Hf6ZnAl2 (P-62m) by r²SCAN => permittivity at 633 nm (ε1) -0.04, permittivity at 633 nm (ε2) 25
2H-niobium(IV) sulfide (P63/mmc), under uniaxial strain of +2% in the [11-20] direction by r2SCAN+D3(BJ) => lowest optical phonon at the zone centre (negative if imaginary) 33.67 cm⁻¹
Nb4Li3 (P6/mmm) by HSE => density of states within about 0.2 eV of the Fermi level 0.794 states/eV per atom
ordered HgGeAs1.5P0.5 (C2) by r2SCAN+rVV10 => calculated band gap 0.00 eV
CsAg2CuS2 (C2/m) by HSE => calculated band gap 2.64 eV
BaMnSn (P4/nmm) by PBEsol+SOC => largest spin moment on one atom 3.827 μB, largest orbital moment on one atom, in size 0.024 μB
AgAu12In6 (P-1) by r²SCAN => field gradient Vzz (Ag) 2.95 ×10²¹ V/m², field gradient's asymmetry (Ag) 0.05
NaCuO2 (C2/m) by r²SCAN => quadrupole coupling size (Cu) 73.6 MHz, highest NQR line (Cu) 37.1 MHz, field gradient Vzz (O) -11.5 ×10²¹ V/m², field gradient's asymmetry (O) 0.14, quadrupole coupling size (O) 7.14 MHz, highest NQR line (O) 2.13 MHz
CdTiO3 (cadmium metatitanate) (Pnma), under uniaxial strain of +1.6% in the [001] direction by GGA-PBEsol => calculated band gap 2.18 eV [experiment: unstrained CdTiO3 (Pnma): band gap = 2.8 eV (powder, diffuse reflectance)]
NaLiUS3 (P21/m) by r²SCAN => hole mass (along b) 1.3 m_e
C17H13N3O2S (P-1) by r2SCAN+rVV10 shifted to the HSE06 gap => onset of direct absorption at 1 per μm 3.44 eV, calculated onset above band gap 0.16 eV, onset of direct absorption at 10 per μm 4.58 eV, direct absorption at 589 nm 0.00 per μm, efficiency of an ideal solar cell 0.5 μm thick by direct absorption 1.3 %
Ge3STe5 (P3m1) by rVV10 (remark: doubtful) => density of states within about 0.2 eV of the Fermi level 0.476 states/eV per atom
GdTbCu2O2Te2 (P4mm) by r²SCAN => sizes of spin moments without the 4f moments of Tb (with spin-orbit coupling, Gd) 6.83 μB
Tb2SiI2 (P-3m1) by r2SCAN+rVV10 shifted to the HSE06 gap => refractive index at long wavelengths 3.69, electronic permittivity 13.6, refractive index at 589 nm 2.33, birefringence at long wavelengths 1.214, birefringence at 589 nm 1.552, onset of direct absorption at 1 per μm 0.74 eV
BaCa4Au2 (P21/m) by r²SCAN => states at the Fermi level per eV per atom of its element (Ba 5d) 1.32, states at the Fermi level per eV per atom of its element (Ca 3d) 0.63, states at the Fermi level per eV per atom of its element (Au 5d) 0.046
CsInTe2 (C2/c) by rev-vdW-DF2 => volume 43.3 Å³ per atom [experiment: volume = 42.56 Å³/atom (293 K, diffraction)]
Cs3BaPb2Po(CO3)2F3 (P3m1) by HSE => calculated least direct gap 1.58 eV
Nb2Rh2InSb (I-42d), CB electrons by HSE06+SOC => Seebeck coefficient at 300 K (doping 1e+18 per cm³) -446 μV/K, Seebeck coefficient at 300 K (doping 1e+19 per cm³) -257 μV/K, Seebeck coefficient at 300 K (doping 1e+20 per cm³) -102 μV/K, Seebeck coefficient at 300 K (doping 1e+21 per cm³) -28 μV/K
IrGe2 (Fm-3m), on the lattice of IrSn2 by WC => density of states within about 0.2 eV of the Fermi level 0.505 states/eV per atom, mean Fermi velocity 6.264 10⁵ m/s
Zr5FeSb3 (P63/mcm), Bi substituting for Sb, 1 in 12 by BEEF-vdW (remark: doubtful: it includes the strain energy of another functional's geometry) => substitution energy 1.00 eV
zinc-blende InP (F-43m), Ru on In's site, in the growth that favours it most by r2SCAN+rVV10 with HSE06 band edges => formation energy with Fermi level at valence band top (charge +1) 1.76 eV, formation energy with Fermi level at valence band top (charge 0) 2.54 eV, formation energy with Fermi level at valence band top (charge -1) 3.82 eV, formation energy with Fermi level at valence band top (charge -2) 5.66 eV
Ba2YGaTe5 (Cmc21), V_Ba, on the 4a site, fractional coordinates 0, 0.13, 0.36 by HSE (remark: further charges may be stable) => transition level above valence band (+2/0) 0.33 eV, transition level below conduction band (+2/0) 0.75 eV, transition level above valence band (0/-2) 0.56 eV, transition level below conduction band (0/-2) 0.52 eV
half-Heusler ScNiBi, at T = 300 K by r²SCAN => cubic forces at classical thermal displacements percent of harmonic 15, four phonon percent of heat carrying phonons scattering 6, tunnelling percent of conductivity 0.00
RbLiSe (P4/nmm) by HSE => calculated smallest direct gap 3.505 eV